DFT results

Task: estimate the r²SCAN+U result for alpha-Fe$_2$O$_3$ (remark: without LO-TO splitting).
Answer: highest zone-center phonon frequency 661 cm-1
As measured, Fe2O3 (R-3c) has a highest zone-centre phonon of 614 cm⁻¹ (corundum-type alpha, powder, Raman).

Task: estimate the SevenNet-l3i5 (machine-learned potential) result for NbTiCo$_{10}$ [R-3].
Answer: shear modulus (Hill average) 51.62 GPa, Young's modulus (Hill average) 139.5 GPa, elastic constant C11 225.2 GPa, elastic constant C12 155.8 GPa, elastic constant C13 88.52 GPa and elastic constant C33 292.4 GPa